Within DFT (r2SCAN), NaPaOS2 (No. 63) is found to have a formation energy of -2.30 eV/atom.
Within DFT (r2SCAN), HoPd2Sn (No. 225) is found to have a mean Bader charge (Ho) of 1.63 e, a mean Bader charge (Pd) of -0.84 e and a mean Bader charge (Sn) of 0.05 e.
AgCSO3F3 (No. 148) was studied in r2SCAN and r2SCAN+rVV10, where its static dielectric constant equals 4.5.
Within r2SCAN + spin-orbit coupling, Co5Ni (No. 65) is found to have an orbital moments (spins along a, Ni) of 0.037 μB.
Interstitial Al in HfSiO4 (I41/amd) was studied in DD-RSH-CAM, where its emission width at 300 K (hole capture at charge 0) equals 0.70 eV.
Within DFT (LDA), rock-salt ZnO (No. 225) is found to have a shear modulus (Hill average) of 76.00 GPa, a Young's modulus (Hill average) of 203.3 GPa, an elastic constant C11 of 288.8 GPa, an elastic constant C12 of 169.2 GPa and an elastic constant C44 of 89.19 GPa. When ZnO (wurtzite, P63mc) is measured, the Young's modulus is 124 GPa. When ZnO (zincite, P63mc) is measured, the shear modulus is 46.8 GPa (single crystal, 298 K).
ordered Sn0.125Ge0.25Si0.625 (No. 25) ((100) in-plane biaxial strain of -1.2%) was studied in DFT-PBEsol, where its lowest optical phonon at the zone centre (negative if imaginary) equals 63.84 cm⁻¹.
Fddd Sc2Se3(001) on I-42d CuGaSe2(110) was studied in r2SCAN+rVV10 with HSE06 band edges, where its valence offset (film less substrate) equals -0.263 eV and its conduction offset (film less substrate) equals -0.378 eV.
Within DFT (r2SCAN), YCu (Pm-3m) is found to have a nearest neighbours (Y–Cu) of 3.00 Å.
Ba6As2PTe (P21/c) was studied in hybrid DFT (HSE06), where its calculated band gap equals 0.00 eV.
Within DFT (r2SCAN), Ag7Ga5 (C2/m) is found to have an interband ε2 (0.5 eV) of 139, an interband ε2 (0.75 eV) of 91, an interband ε2 (1 eV) of 55, an interband ε2 (1.25 eV) of 38, an interband ε2 (1.5 eV) of 29 and an interband ε2 (2 eV) of 20.
Within hybrid DFT (HSE06), CuFeO3 (No. 148) (temperature: 300) (remark: without scattering by spins) is found to have a lattice thermal conductivity in its best direction at 300 K by the Boltzmann equation in HSE06 of 15.03 W/(m K), a mean lattice thermal conductivity with one isotope of each element at 300 K by the Boltzmann equation in HSE06 of 14.89 W/(m K), a lattice thermal conductivity along a at 300 K by the Boltzmann equation in HSE06 of 14.70 W/(m K), a lattice thermal conductivity along b at 300 K by the Boltzmann equation in HSE06 of 14.70 W/(m K) and a lattice thermal conductivity along c at 300 K by the Boltzmann equation in HSE06 of 15.03 W/(m K).
Within r2SCAN+rVV10, RbK3Na2Br6 (No. 12) is found to have a mean Bader basin volume (Rb) of 27.0 Å³, a mean Bader basin volume (K) of 21.8 Å³, a mean Bader basin volume (Na) of 10.5 Å³ and a mean Bader basin volume (Br) of 46.6 Å³.
Within DFT (r2SCAN), Ca5Ge3F (No. 140) is found to have a magnetic moment of 0.10 μB/atom.
Within r2SCAN + spin-orbit coupling, Zn2GeS4 (I-42m) is found to have a valence split off energy of 0.070 eV, a valence spin splitting of 3 meV, a valence spin splitting coefficient α of 0.11 eV Å and a conduction spin splitting of 0.00 meV.
Within DFT (r2SCAN), RhPt4In (No. 12) is found to have a states at Fermi level with spin-orbit coupling of 1.05 per eV per atom.
Tl2SrBe2F8 (No. 5) was studied in r2SCAN+rVV10, where its mean Bader basin volume (Tl) equals 25.6 Å³, its mean Bader basin volume (Sr) equals 16.4 Å³, its mean Bader basin volume (Be) equals 1.3 Å³ and its mean Bader basin volume (F) equals 14.3 Å³.
ScMnSi (No. 129) was studied in DFT (r2SCAN), where its magnetic moment equals 0.00 μB/atom.
A missing cadmium atom (v_Cd) in wurtzite-derived CdGeN2 (chemical potential limit: equilibrium with host decomposition phases) was studied in r2SCAN with HSE06 band edges, where its formation energy with Fermi level at valence band top (charge +4) equals 2.24 eV, its formation energy with Fermi level at valence band top (charge +2) equals 3.28 eV, its formation energy with Fermi level at valence band top (charge -1) equals 5.48 eV and its formation energy with Fermi level at valence band top (charge -2) equals 6.85 eV.
Within DFT (r2SCAN), NiPdPt2 (P4/mmm) is found to have a log moment slope with log volume of 0.51 and a hydrostatic bulk modulus of 229 GPa.
MgZn2Ga (Cmcm) was studied in DFT (r2SCAN) (remark: metallic, and in good metals electrons carry most of the heat), where its bulk over shear modulus equals 1.80, its longitudinal sound speed equals 4.73 km/s, its transverse sound speed equals 2.67 km/s, its mean sound speed equals 2.97 km/s, its Debye temperature equals 346 K and its minimum lattice thermal conductivity equals 0.86 W/(m K).
Within r2SCAN+U, NaCaPuBr6 (No. 163) is found to have a field gradient Vzz (Na) of 0.037 ×10²¹ V/m², a field gradient's asymmetry (Na) of 0.96, a quadrupole coupling size (Na) of 0.094 MHz, a highest NQR line (Na) of 0.054 MHz, a field gradient Vzz (Ca) of 0.36 ×10²¹ V/m² and a field gradient's asymmetry (Ca) of 0.06.
Within r2SCAN+U and HSE06, Mn3(AsO4)2 (P21/c) is found to have a static dielectric constant of 12.5.
Within PET-OMAD-S+D3(BJ) (machine-learned potential), Sn3S5Se (P31m) (+1.5% biaxial strain in the (0001) plane, other dimensions held) is found to have a lowest optical phonon at the zone centre (negative if imaginary) of 64.93 cm⁻¹.
Within r2SCAN, quasi-harmonic to first order, GaNbO4 (C2/m) is found to have a mean linear thermal expansion at 300 K by r2SCAN of 3.9 10⁻⁶/K, a mean linear thermal expansion from 300 to 1000 K by r2SCAN of 5.1 10⁻⁶/K, a mean Grüneisen parameter at 300 K by r2SCAN of 0.88 and a thermal pressure coefficient at 300 K by r2SCAN of 2.16 MPa/K.
YPtZn (No. 62) was studied in DFT (r2SCAN), where its width of hyperbolic range equals 0.00 eV and its mean interband ε2 from 800 to 2500 nm equals 41.
C18H10Cl2O2Se2 (No. 2) was studied in DFT (LDA) (remark: doubtful), where its electron effective mass equals 6.33 m_e.
InN (P42/mnm) (-1.5% biaxial strain in the (001) plane) was studied in GFN1-xTB (tight binding), where its volume equals 18.0 Å³/atom. In the lab, unstrained InN (P63mc) shows a volume of 15.39 Å³/atom (diffraction).
Within DFT (r2SCAN), Mg2Pd3O8 (No. 12) (evaluated at temperature T = 300 K) is found to have a median speed (heat carriers along the best direction) of 3.1 km/s and a median lifetime (heat carriers along the best direction) of 28 ps.
a (1 1 4)-oriented HfVGe surface (No. 139) was studied in DFT (r2SCAN), where its work function equals 3.99 eV.
Mg4HgS5 (R-3m) was studied in MS-PBEl, where its volume equals 18.7 Å³/atom.
Pd3Zn (No. 221) (biaxially strained by +1.5% in the (001) plane, cell otherwise fixed) was studied in HSE12 (remark: without LO-TO splitting), where its highest zone-center phonon equals 205 cm-1.